DFT results

Q: What does GGA-PBEsol give for RbKMg2F6 (space group Fm-3m)?
A: The isotropic shear modulus μ (Hill approximation) is 47.26 GPa, the E_Hill is 116.9 GPa, the highest Γ-point phonon frequency of the simulation cell is 476.5 cm⁻¹, the ΔH_mix relative to KMgF₃ (Pm3̄m) and RbMgF₃ (Pm3̄m) is 1.948 meV per atom, the ν (Hill average) is 0.237 and the longitudinal wave speed c_L in a polycrystal is 6.113 km s⁻¹.

Q: What does PET-OMat-S (machine-learned potential) give for TaVSi4 (space group P6222)?
A: The isotropic shear modulus μ (Hill approximation) is 124.9 GPa, the E_Hill is 303.5 GPa, the energy relative to the P2 ordering is 6.492 meV per atom, the ν (Hill average) is 0.215, the longitudinal wave speed c_L in a polycrystal is 7.073 km s⁻¹ and the aggregate shear-wave velocity V_S is 4.259 km s⁻¹.

Task: estimate the GGA-PBEsol result for Ge₃Si (space group P4̄m2, tetragonal) (-1.5% (001) biaxial strain).
Answer: isotropic shear modulus μ (Hill approximation) 54.21 GPa, E_Hill 133.1 GPa, second-order elastic constant C11 166.0 GPa, second-order elastic constant C12 26.54 GPa and second-order elastic constant C13 52.33 GPa

Task: estimate the PET-OMAD-S (machine-learned potential) result for Ti2HfC3 (space group I4/mmm).
Answer: isotropic shear modulus μ (Hill approximation) 163.2 GPa, E_Hill 399.9 GPa, second-order elastic constant C11 452.5 GPa, second-order elastic constant C12 169.7 GPa, second-order elastic constant C13 101.2 GPa and second-order elastic constant C33 532.7 GPa

Task: estimate the PET-OMAD-S (machine-learned potential) result for Ga₃AlSb₄ (space group R3m, rhombohedral).
Answer: isotropic shear modulus μ (Hill approximation) 27.01 GPa, E_Hill 68.28 GPa, second-order elastic constant C11 89.49 GPa, second-order elastic constant C12 30.10 GPa, second-order elastic constant C13 24.63 GPa and second-order elastic constant C33 96.78 GPa

Q: What does PET-MAD-S 1.6 (machine-learned potential) give for La₄N₃H₂F (space group P2/m, monoclinic)?
A: The isotropic shear modulus μ (Hill approximation) is 27.77 GPa, the E_Hill is 74.45 GPa and the highest Γ-point phonon frequency of the simulation cell is 942.2 cm⁻¹.

Q: What does GGA-PBEsol give for Rb₂BrCl (space group P4/mmm, tetragonal)?
A: The isotropic shear modulus μ (Hill approximation) is 7.58 GPa, the E_Hill is 19.49 GPa, the highest Γ-point phonon frequency of the simulation cell is 105.6 cm⁻¹, the ΔH_mix relative to RbCl (Fm3̄m) and RbBr (Fm3̄m) is 8.440 meV per atom, the ν (Hill average) is 0.285 and the longitudinal wave speed c_L in a polycrystal is 2.829 km s⁻¹.

Task: estimate the PET-OMAD-S (machine-learned potential) result for YCu (space group R-3m).
Answer: isotropic shear modulus μ (Hill approximation) 33.72 GPa, E_Hill 87.59 GPa, second-order elastic constant C11 119.2 GPa, second-order elastic constant C12 50.45 GPa, second-order elastic constant C13 47.94 GPa and second-order elastic constant C33 121.8 GPa

Q: What does PET-OMat-S (machine-learned potential) give for PtRuAgAl (space group F4̄3m, cubic)?
A: The isotropic shear modulus μ (Hill approximation) is 44.56 GPa, the E_Hill is 123.3 GPa, the ν (Hill average) is 0.384, the longitudinal wave speed c_L in a polycrystal is 4.468 km s⁻¹, the aggregate shear-wave velocity V_S is 1.942 km s⁻¹ and the θ_D^el is 264.0 K.

Q: What does PET-OMAD-S (machine-learned potential) give for TaAs₂ (space group C2/m, monoclinic)?
A: The isotropic shear modulus μ (Hill approximation) is 84.31 GPa, the E_Hill is 209.2 GPa, the ν (Hill average) is 0.241, the longitudinal wave speed c_L in a polycrystal is 4.888 km s⁻¹, the aggregate shear-wave velocity V_S is 2.856 km s⁻¹ and the θ_D^el is 361.7 K.

Q: What does PET-OMAD-S (machine-learned potential) give for GeSiO4 (space group I-4)?
A: The isotropic shear modulus μ (Hill approximation) is 27.36 GPa, the E_Hill is 60.93 GPa, the second-order elastic constant C11 is 68.73 GPa, the second-order elastic constant C12 is -16.78 GPa, the second-order elastic constant C13 is 19.70 GPa and the second-order elastic constant C33 is 63.53 GPa.

Task: estimate the PET-OMAD-S (machine-learned potential) result for BInN₂ (space group I4̄2d, tetragonal).
Answer: isotropic shear modulus μ (Hill approximation) 120.4 GPa, E_Hill 305.9 GPa, second-order elastic constant C11 409.2 GPa, second-order elastic constant C12 132.2 GPa, second-order elastic constant C13 181.2 GPa and second-order elastic constant C33 237.8 GPa

Task: estimate the EAM (force field) result for Au₃Pb (space group Pm3̄m, cubic).
Answer: isotropic shear modulus μ (Hill approximation) 17.94 GPa, E_Hill 51.00 GPa, second-order elastic constant C11 120.4 GPa, second-order elastic constant C12 102.4 GPa, second-order elastic constant C44 28.40 GPa and ν (Hill average) 0.422

Task: estimate the PET-OMAD-S (machine-learned potential) result for NaMgAs (space group P4/nmm, tetragonal).
Answer: isotropic shear modulus μ (Hill approximation) 18.66 GPa, E_Hill 46.93 GPa, second-order elastic constant C11 71.86 GPa, second-order elastic constant C12 8.33 GPa, second-order elastic constant C13 17.51 GPa and second-order elastic constant C33 59.97 GPa

Task: estimate the PET-OMAD-S (machine-learned potential) result for In₃PAsSb (space group Imm2, orthorhombic).
Answer: isotropic shear modulus μ (Hill approximation) 22.65 GPa, E_Hill 59.35 GPa, ν (Hill average) 0.310, empirically estimated Vickers hardness 3.420 GPa, longitudinal wave speed c_L in a polycrystal 3.898 km s⁻¹ and aggregate shear-wave velocity V_S 2.045 km s⁻¹

Q: What does PET-OMat-S (machine-learned potential) give for CaLaAl₈ (space group Cmmm, orthorhombic)?
A: The isotropic shear modulus μ (Hill approximation) is 22.80 GPa and the E_Hill is 60.93 GPa.

Q: What does GGA-PBEsol give for Sc₄SbP₃ (space group Pm3̄m, cubic)?
A: The isotropic shear modulus μ (Hill approximation) is 57.51 GPa, the E_Hill is 143.2 GPa, the highest Γ-point phonon frequency of the simulation cell is 333.6 cm⁻¹, the ΔH_mix relative to ScSb (Fm3̄m) and ScP (Fm3̄m) is 106.8 meV per atom, the ν (Hill average) is 0.245 and the longitudinal wave speed c_L in a polycrystal is 6.404 km s⁻¹.

Q: What does GGA-PBE give for rock-salt LiCl (space group Fm-3m)?
A: The isotropic shear modulus μ (Hill approximation) is 20.42 GPa, the E_Hill is 50.47 GPa, the second-order elastic constant C11 is 52.05 GPa, the second-order elastic constant C12 is 21.81 GPa and the second-order elastic constant C44 is 24.96 GPa.
In experiments on it, the shear modulus is 19.23 GPa (rock salt, 295 K, Hill average of single-crystal constants, ultrasonic pulse), the Young's modulus is 47.97 GPa (NaCl structure, polycrystal, 298 K, Voigt-Reuss-Hill average of single-crystal constants, from single-crystal elastic constants), the C11 is 49.27 GPa (single crystal, 295 K), the C12 is 23.1 GPa (single crystal, 295 K) and the C44 is 24.95 GPa (single crystal, 295 K).

Q: What does PET-OMat-S (machine-learned potential) give for Al₄AsPSb₂ (space group Fmm2, orthorhombic)?
A: The isotropic shear modulus μ (Hill approximation) is 34.61 GPa, the E_Hill is 86.98 GPa, the highest Γ-point phonon frequency of the simulation cell is 395.2 cm⁻¹, the ΔE relative to the Pm ordered structure (46% unlike pairs) is -0.941 meV per atom, the ν (Hill average) is 0.257 and the empirically estimated Vickers hardness is 5.226 GPa.

Task: estimate the GGA-PBEsol result for rock salt NaI.
Answer: isotropic shear modulus μ (Hill approximation) 9.12 GPa, E_Hill 23.23 GPa, second-order elastic constant C11 36.03 GPa, second-order elastic constant C12 7.57 GPa, second-order elastic constant C44 6.72 GPa and ν (Hill average) 0.273
When it is measured, the shear modulus is 8.4 GPa, the Young's modulus is 22 GPa, the C11 is 30.2 GPa (cubic, single crystal, 298 K), the C12 is 9.12 GPa (300 K), the C44 is 7.4 GPa (295 K) and the Poisson's ratio is 0.27 (cubic, polycrystal, 293 K).

Task: estimate the PET-OMAD-S (machine-learned potential) result for B20 CoSi.
Answer: isotropic shear modulus μ (Hill approximation) 120.0 GPa, E_Hill 305.8 GPa, second-order elastic constant C11 380.4 GPa, second-order elastic constant C12 148.9 GPa, second-order elastic constant C44 122.9 GPa and ν (Hill average) 0.275
When CoSi (P213) is measured, the C11 is 354.3 GPa (single crystal, 6.5 K, sound velocities), the C12 is 131.3 GPa (single crystal, 300 K) and the C44 is 115.9 GPa (single crystal, 300 K).

Q: What does PET-OMAD-S (machine-learned potential) give for AuAlGa (space group F4̄3m, cubic)?
A: The isotropic shear modulus μ (Hill approximation) is 19.71 GPa, the E_Hill is 55.28 GPa, the highest Γ-point phonon frequency of the simulation cell is 259.0 cm⁻¹, the ΔH_mix relative to AuGa₂ (Fm3̄m) and AuAl₂ (Fm3̄m) is 1.373 meV per atom, the ν (Hill average) is 0.403 and the longitudinal wave speed c_L in a polycrystal is 3.683 km s⁻¹.

Task: estimate the PET-OMat-S (machine-learned potential) result for CaAl₂C₂ (space group P3̄m1, trigonal).
Answer: isotropic shear modulus μ (Hill approximation) 104.5 GPa, E_Hill 243.0 GPa, second-order elastic constant C11 280.0 GPa, second-order elastic constant C12 57.82 GPa, second-order elastic constant C13 44.28 GPa and second-order elastic constant C33 235.1 GPa

Q: What does PET-OMAD-S (machine-learned potential) give for Sc₄BiSb₃ (space group Pm3̄m, cubic)?
A: The isotropic shear modulus μ (Hill approximation) is 36.05 GPa, the E_Hill is 91.64 GPa, the highest Γ-point phonon frequency of the simulation cell is 215.0 cm⁻¹, the ΔH_mix relative to ScSb (Fm3̄m) and ScBi (Fm3̄m) is 1.908 meV per atom, the ν (Hill average) is 0.271 and the longitudinal wave speed c_L in a polycrystal is 4.268 km s⁻¹.